Q: What does r2SCAN give for K$_2$CoSiO$_4$ (I-4, no. 82)?
A: The formation energy is -2.2 eV per atom.

Task: estimate the r2SCAN result for NiZrF$_6$ (R-3, no. 148).
Answer: largest local moment 1.74 μ_B, magnetization 0.00 T and magnetic energy difference ΔE = E$_{other}$ − E$_{FM}$ (lowest-energy other order) -2 meV per magnetic atom

Q: What does r2SCAN+rVV10 give for BaLa2Fe2O7 (I4/mmm)?
A: The calculated direct gap E$_g$^dir is 1.84 eV.

Task: estimate the MACE-MPA-0 (machine-learned potential) result for VZrCSi (P4/mmm, no. 123).
Answer: min. optical phonon freq. at Γ (imag. as negative) -164.1 cm-1

Task: estimate the PET-OMAD-S (machine-learned potential) result for ordered Ga$_{0.75}$Al$_{0.25}$Sb (R3m, no. 160).
Answer: bulk elastic modulus 48 GPa

Task: estimate the r2SCAN result for MgRh2In (Fm-3m).
Answer: mass density 9.20 g/cm³, cohesive energy per atom 4.35 eV per atom and DOS at E$_F$ 0.32 per eV per atom

Task: estimate the PBE+D3 result for CaF$_2$ (Fm-3m, no. 225) (+2% biaxial strain in the (111) plane).
Answer: average volume per atom 14 Å3/atom
Experiment gives unstrained CaF2 (Fm-3m) a volume of 13.59 Å³/atom (diffraction).

Q: What does HSE03 give for AlNO4 (P63mc)?
A: The calculated electronic band gap is 6.1 eV.